[DFT (PBEsol)] W7Ni (#139), constrained to the Ta7Ni lattice (remark: doubtful: the average over energy may be far from the value at the Fermi level itself, and can even change the other way): density of states within about 0.2 eV of the Fermi level = 0.820 states/eV per atom
[r2SCAN + spin-orbit coupling] HfTiO4 (P-1), electrons (remark: The electrons are so heavy that they may hop rather than move in bands, which the calculation assumes): Seebeck coefficient at 900 K (doping 1e+18 per cm³) = -880 μV/K, Seebeck coefficient at 900 K (doping 1e+19 per cm³) = -681 μV/K, Seebeck coefficient at 900 K (doping 1e+20 per cm³) = -483 μV/K, Seebeck coefficient at 900 K (doping 1e+21 per cm³) = -285 μV/K
[HSE06 hybrid DFT] HfTaVO6 (#102): sizes of the largest moments within atomic spheres (V) = 1.56 μB
[r2SCAN meta-GGA] (011)-oriented YCu2 surface (#74), terminated by YCu over Cu: surface energy = 1.2 J/m²
[r2SCAN+rVV10 with HSE06 band edges] KSb (#14), Se at the Sb position, 4e (0.32, 0.6, 0.29): emission width at 300 K (electron capture at charge +1) = 0.30 eV
[r2SCAN + spin-orbit coupling] Bi3SbO7 (P-1), holes: Seebeck coefficient at 900 K (doping 1e+18 per cm³) = 779 μV/K, Seebeck coefficient at 900 K (doping 1e+19 per cm³) = 581 μV/K, Seebeck coefficient at 900 K (doping 1e+20 per cm³) = 382 μV/K, Seebeck coefficient at 900 K (doping 1e+21 per cm³) = 184 μV/K
[HSE06 hybrid DFT] K2RaSnTe4 (#121): theoretical band gap = 1.6 eV
[r2SCAN meta-GGA] SrZnSbF (#129), T/K = 300 (remark: These force constants put the top of the spectrum at 290 cm⁻¹, where frozen waves give 316, so the fit is doubtful): frequency below which heat is carried (50%) = 46 cm-1, frequency below which heat is carried (90%) = 104 cm-1
[r2SCAN meta-GGA] CaLa2Pd9 (R-3m): mean Bader charge (Ca) = 1.45 e, mean Bader charge (La) = 1.49 e, mean Bader charge (Pd) = -0.49 e
[r2SCAN meta-GGA] Li2AlO(BO3) (#14): elastic constant (C11) = 93.7 GPa, elastic constant (C12) = 66.8 GPa, elastic constant (C13) = 66.9 GPa, elastic constant (C22) = 159 GPa, elastic constant (C23) = 58.5 GPa, elastic constant (C33) = 147 GPa
[r2SCAN meta-GGA] Sr2Ag4Sn3Ge (#115): states at the Fermi level = 0.40 per eV per atom
[r2SCAN meta-GGA] CaPtZnSi2 (I-4m2): volume = 17 Å³ per atom
[r2SCAN meta-GGA] IrPdAs (#129): absorption of a small sphere in water (400 to 700 nm) = 14 μm²/μm³, absorption of a small sphere in water (700 to 1350 nm) = 2.7 μm²/μm³
[r2SCAN meta-GGA] Mo2RuB2 (#58): field gradient Vzz (Ru) = 6.47 ×10²¹ V/m², field gradient's asymmetry (Ru) = 0.42, quadrupole coupling size (Ru) = 71.9 MHz, highest NQR line (Ru) = 20.9 MHz
[r2SCAN+rVV10] C4H9CuNO3 (#14): Curie Weiss temperature = -113 K
[HSE06 hybrid DFT] alpha-quartz silica, O–C defect pair (O_i–C_Si) (remark: C_Si–O_i(-2) is lower with its parts further apart; shallow levels aren't counted): lowest stable charge = -2 e
[DD-RSH-CAM] hafnon (hafnium silicate), Cl at an interstitial site: transition level above valence band (+5/+4) = 1.11 eV, transition level below conduction band (+5/+4) = 7.81 eV, transition level above valence band (+1/0) = 3.75 eV, transition level below conduction band (+1/0) = 5.16 eV, transition level above valence band (0/-1) = 3.77 eV, transition level below conduction band (0/-1) = 5.15 eV
[rev-vdW-DF2] Fe3InSn2 (#191) (remark: not the ground state): density of states within about 0.2 eV of the Fermi level = 0.612 states/eV per atom, spin polarisation near the Fermi level = -28.84 %, largest spin moment on one atom = 1.813 μB
[r2SCAN with HSE06 band edges] orthorhombic LaScO3 (Pnma), La on Sc's site, in the growth that favours it most: formation energy with Fermi level in mid gap = 1.77 eV
[HSE06 + spin-orbit coupling] InSb0.1875P0.8125/InP heterojunction, coherently strained to (110)-oriented InP: electron barrier from the first layer into the second = 0.0159 eV, hole barrier from the first layer into the second = 0.508 eV, theoretical first layer's gap = 0.860 eV, theoretical second layer's gap = 1.38 eV
[DFT (PBEsol)] BaSrAl4S4Se4 (#21), under an applied pressure of 6 GPa: lowest optical phonon at the zone centre (negative if imaginary) = 17.80 cm⁻¹, mean electronic relative permittivity = 5.745, long-wavelength refractive index (mean over directions) = 2.397
[HSE06 hybrid DFT] TlAlO2 (R32): theoretical least direct gap = 3.70 eV
[DFT (PBEsol)] Cd3Sn3Se5Te (#156): formation energy = -0.3 eV per atom
[r2SCAN meta-GGA] (010)-oriented paracelsian-type SrGa2Si2O8 surface, terminated by O (out of 3 O) over GaSiO2, 2 O (out of 3 O) and O, from the bulk band edges: surface ionization energy = 8.2 eV
[r2SCAN+rVV10] HgBiSb (#107): plasma frequency = 7.82 eV, rms Fermi velocity = 13.9 ×10⁵ m/s, resistivity times mean free path = 11.9 ×10⁻¹⁶ Ω m², lowest plasma frequency = 5.04 eV, highest plasma frequency = 8.90 eV, resistivity times mean free path along best axis = 9.42 ×10⁻¹⁶ Ω m²
[r2SCAN with HSE06 band edges] Ba3ZnPtO6 (#167), F at the O position: zero phonon line (electron capture at charge +1) = 2.19 eV, classical barrier to nonradiative capture (electron capture at charge +1) = 0.10 eV
[r2SCAN meta-GGA] beta-Cs2I4O11: electron density of states mass = 5.9 m_e, effective density of conduction states at 300 K = 3.6e+20 per cm³, distance to the next conduction band = 0.00 eV, hole mass = 2.5 m_e, hole density of states mass = 2.7 m_e, effective density of valence states at 300 K = 1.1e+20 per cm³
[r2SCAN meta-GGA] Ti4Nb3In (#123): permittivity at 633 nm (ε1) = -6.2, permittivity at 633 nm (ε2) = 21
[r2SCAN meta-GGA] CaReO3 (#44): electron density of states mass = 4.2 m_e, effective density of conduction states at 300 K = 2.2e+20 per cm³, distance to the next conduction band = 0.50 eV, hole mass = 2.4 m_e, hole density of states mass = 5.1 m_e, effective density of valence states at 300 K = 2.9e+20 per cm³
[r2SCAN+rVV10 with HSE06 band edges] K3AlP2 (#2), C at the P position, Wyckoff 2i, x = 0.28, y = 0.78, z = 0.86, growth conditions giving the defect its lowest formation energy: formation energy with Fermi level at valence band top (charge +3) = 1.63 eV, formation energy with Fermi level at valence band top (charge +2) = 1.35 eV, formation energy with Fermi level at valence band top (charge 0) = 2.53 eV, formation energy with Fermi level at valence band top (charge -1) = 3.91 eV
[rVV10] C9H3BCl4F2N2 (#2): volume = 13 Å³ per atom; vs lab value: volume 13.74 Å³/atom (90 K, diffraction)
[r2SCAN+rVV10] KSmSeS (#160): electron mass (in the ab plane) = 0.48 m_e, electron mass (along c) = 0.73 m_e